Within DFT-r2SCAN, HfMn$_2$ (P6$_3$/mmc) is found to have an average on-site force constant of Hf of 153 N/m and an average on-site force constant of Mn of 144 N/m.
Within r2SCAN+rVV10 with HSE06 band edges, antisite lead on the tellurium sublattice ($\mathrm{Pb_{Te}}$) in rock salt PbTe is found to have a spectral width of the emission at T = 300 K (h⁺ capture, initial q = +3) of 0.22 eV.
CuGaSiSe$_4$ (I$\bar{4}$) was studied in DFT-r2SCAN (remark: signs depend on the cell's orientation), where its piezoelectric stress constant (e$_{14}$) equals 0.02 C m⁻², its piezoelectric stress constant (e$_{15}$) equals 0.02 C m⁻², its piezoelectric stress constant (e$_{31}$) equals 0.06 C m⁻² and its piezoelectric stress constant (e$_{36}$) equals 0.10 C m⁻².
NdAsO4 (I41/a) was studied in DD-r2SCANH (remark: 4f levels left out), where its calculated E$_g$ equals 7.6 eV.
In experiments on FeBO3 (R-3c), the volume is 8.95 Å³/atom (diffraction). calcite-type FeBO$_3$ (R$\bar{3}$c) was studied in DFT-r2SCAN, where its cell volume per atom equals 9 Å3/atom.
Within SOGGA, InSnSb (R3m) is found to have a density of electronic states g(E) within roughly 0.2 eV on either side of the Fermi level of 0.419 states/eV per atom.
A phosphorus dopant on a sulfur site ($\mathrm{P_{S}}$) in RhSnS (P2$_1$/c) was studied in r2SCAN with HSE06 band edges, where its (0/-1) CTL above the VBM equals 0.01 eV and its (0/-1) CTL below the CBM equals 0.55 eV.
Within DFT-r2SCAN, Mn$_2$VS$_4$ (P$\bar{1}$) (evaluated at temperature T = 600 K) is found to have a force from third-order IFCs as % of that from second-order IFCs at classical thermal displacements of 27, a % of heat-carrying phonon scattering from 4ph processes of 15 and a wave-like tunneling share of κ$_L$ in percent of 8.
Within DFT-r2SCAN, Mg$_2$Rh$_5$GeP$_2$ (P4/mbm) is found to have an interband imaginary permittivity ε″ at 0.5 eV of 49, an interband imaginary permittivity ε″ at 0.75 eV of 41, an interband imaginary permittivity ε″ at 1 eV of 34, an interband imaginary permittivity ε″ at 1.25 eV of 21, an interband imaginary permittivity ε″ at 1.5 eV of 20 and an interband imaginary permittivity ε″ at 2 eV of 14.
Holes in CuGaOS (P21/c) was studied in r2SCAN with spin–orbit coupling (remark: The undoped crystal's own electrons and holes change the coefficient by 10 μV/K or more up to 10¹⁹ per cm³ at 600 K and up to 10²⁰ at 900 K, and the second set's often at heavier doping and lower temperature too. Those values, of which some even have their sign reversed, hang on the gap, and on giving electrons and holes the same relaxation time. r2SCAN usually makes a gap too narrow. HSE06 gives these bands a gap of 1.33 eV), where its Seebeck coefficient at 300 K and a carrier concentration of 1e+18 cm⁻³ equals 693 μV K⁻¹, its Seebeck coefficient at 300 K and a carrier concentration of 1e+19 cm⁻³ equals 496 μV K⁻¹, its Seebeck coefficient at 300 K and a carrier concentration of 1e+20 cm⁻³ equals 302 μV K⁻¹ and its Seebeck coefficient at 300 K and a carrier concentration of 1e+21 cm⁻³ equals 123 μV K⁻¹.
hexagonal NbN(10$\bar{1}$0) deposited on monoclinic Ba$_3$P$_{14}$(011) was studied in r2SCAN+rVV10 with HSE06 band edges (remark: this method failed a lab check: a barrier's change between two metals on one substrate), where its Schottky barrier to the conduction band equals 1.11 eV and its Schottky barrier to the valence band equals 1.33 eV.
Zr$_6$MnSi$_2$ (P$\bar{6}$2m) was studied in DFT-r2SCAN, where its interband imaginary permittivity ε″ at 0.5 eV equals 85, its interband imaginary permittivity ε″ at 0.75 eV equals 56, its interband imaginary permittivity ε″ at 1 eV equals 42, its interband imaginary permittivity ε″ at 1.25 eV equals 35, its interband imaginary permittivity ε″ at 1.5 eV equals 27 and its interband imaginary permittivity ε″ at 2 eV equals 20.